First-principles data

Y3Pd4 in R-3
functional: r²SCAN
magnetization M: 0.00 Bohr magnetons per atom

In₃GaN₄ in Pm, biaxial ε∥ = +0.75%, (001) plane
functional: CHGNet 0.3.0+D3(BJ) (machine-learned potential)
strain energy: 0.702 meV atom⁻¹
mean in-plane normal stress in the tension-positive convention: 0.983 GPa

Y₂ZrO₂S₂ in P6₃/mmc
functional: r²SCAN
magnetization M: 0.00 Bohr magnetons per atom

marcasite-type OsP₂
functional: GW (G0W0 from PBE)
calculated band-gap energy: 1.03 eV
experimental value: band gap = 1.13 eV (powder, 298 K, diffuse reflectance)

MgGeN2 in R-3m
functional: mBJ
directional harmonic mean hole mass ⟨1/mh*⟩⁻¹: 0.748 mₑ

RbFeO2 in R-3c
functional: r2SCAN+U
formation energy: -1.77 eV/atom

LiWSbO₆ in Pbcn
functional: r2SCAN+rVV10
formation energy: -2.08 eV/atom

NiF₂ in R-3m
functional: r2SCAN+U
ρ: 4.58 g/cc
energy relative to competing phases: 94 meV atom⁻¹
experimental value: NiF2 (P42/mnm): density = 4.72 g/cm³ (pycnometry in benzene)

CaAl2Si2-type BaCd₂As₂
functional: HSE06@PBE
calculated band-gap energy: 0.93 eV
experimental value: band gap = 0.4 eV (CaAl2Si2-type trigonal, ceramic, four-probe electrical resistivity versus temperature)

(101) CuO surface in P4₂/mmc, 5.0 Å slab
functional: GGA-PBEsol
density of states N(E) averaged over approximately EF ± 0.2 eV: 0.630 states/eV per atom

YbNi₂ in Fd-3m
functional: r²SCAN
cell volume per atom: 14.6 Å³/atom
experimental value: volume = 14.91 Å³/atom (diffraction)

BaPdPb3 in I4mm
functional: r²SCAN
magnetization M: 0.00 Bohr magnetons per atom

RbLiSb2O6 in P-31m
functional: r2SCAN+rVV10
magnetization M: 0.00 Bohr magnetons per atom

Tb₂Pd₄AsP₃ in P4mm
functional: r²SCAN
cell volume per atom: 17.0 Å³/atom

B1 YAs
functional: r²SCAN
remark: doubtful
electrical resistivity at 300 K: 34.7 μΩ cm

NaMnIO₆ in P312
functional: r2SCAN+U
ρ: 4.46 g/cc
energy relative to competing phases: -39 meV atom⁻¹

Fe₅Ir₃ in Im-3m
functional: r²SCAN
ρ: 13.45 g/cc
energy relative to competing phases: 7 meV atom⁻¹
E_coh per atom: 5.76 eV/atom
density of states at the Fermi level: 0.29 per eV per atom

CsCl-type CaTl, wavelength: 555, thickness: 10
functional: PBEsol, for the best-conducting or the mean polarisation
lowest plasmon energy for the electric field along the most conductive direction or averaged over directions: 10.11 eV

Zr₃N in P6₃/mmc
functional: PET-OMAD, Reuss's bound at 300 K (on a structure that the potential relaxed and DFT didn't)
KR (300 K, MLIP): 112 GPa

BaMn2F8 in P-1
functional: r2SCAN+rVV10
ρ: 4.18 g/cc
E_coh per atom: 4.71 eV/atom

Cs2NiSnCl6 in Fm-3m
functional: r2SCAN+rVV10
ρ: 3.94 g/cc
E_coh per atom: 3.46 eV/atom

chalcostibite CuSbS2 in Pnma
functional: HSE
calculated smallest direct band-gap energy Eg,dir: 1.72 eV
bandgap calculated with spin–orbit coupling (SOC): 1.65 eV
ρ: 4.92 g/cc
energy relative to competing phases: -22 meV atom⁻¹
experimental value: smallest direct gap = 1.6 eV (300 K, optical absorption), optical gap = 1.5 eV (surface oxidised to antimony oxide, optical measurements), density = 4.98 g/cm³ (orthorhombic)

BaAu₂ in P6/mmm
functional: GGA-PBEsol
remark: doubtful
c: 4.094 Å
experimental value: a = 4.804, c = 4.119 Å (diffraction)

Na₃TlSnSe₄ in P-43m
functional: r²SCAN
magnetization M: 0.00 Bohr magnetons per atom